Calculated properties

Task: estimate the HSE result for a (001) slab of tetragonal Al2MoO6 (P42/mnm, tetragonal) (12.9 Å film).
Answer: calculated electronic band gap 2.70 eV

Task: estimate the r2SCAN+rVV10 result for rhombohedral PdCo2Sn4 (R-3m, rhombohedral).
Answer: calculated electronic band gap 0.00 eV

Q: What does GGA-PBEsol give for trigonal Au3NiIn2 (P3m1, trigonal)?
A: The calculated electronic band gap is 0.00 eV.

Task: estimate the GGA-PBEsol result for orthorhombic Nb2CoIr (Pmn21, orthorhombic) (-4.5% biaxial strain in the (010) plane, other dimensions held).
Answer: calculated electronic band gap 0.00 eV

As measured, Zn3V2O8 (Cmce) has a band gap of 2.96 eV (powder, UV-vis absorption edge with integrating sphere).
Q: What does r²SCAN give for alpha-trizinc divanadate?
A: The calculated electronic band gap is 3.06 eV.

Q: What does HSE give for IrBrCl2 (C2/m)?
A: The calculated electronic band gap is 2.96 eV.

Q: What does HSE give for Rb3KCu2F9 (P-3m1)?
A: The calculated electronic band gap is 0.97 eV.

Q: What does r²SCAN give for monoclinic Ti2Zr4N3 (Cm, monoclinic)?
A: The calculated electronic band gap is 0.00 eV.

Task: estimate the HSE result for orthorhombic BaFe3(PO4)3 (Imma, orthorhombic).
Answer: calculated electronic band gap 1.21 eV

Q: What does r²SCAN give for BaSrLa2Ir (P4/mmm)?
A: The calculated electronic band gap is 0.00 eV.

Q: What does HSE give for triclinic SrBi15Ti12O48 (P1, triclinic)?
A: The calculated electronic band gap is 0.77 eV.

Task: estimate the HSE result for tetragonal Ni5PbAs (P4/mmm, tetragonal) (on the lattice of Ni5GeAs).
Answer: calculated electronic band gap 0.00 eV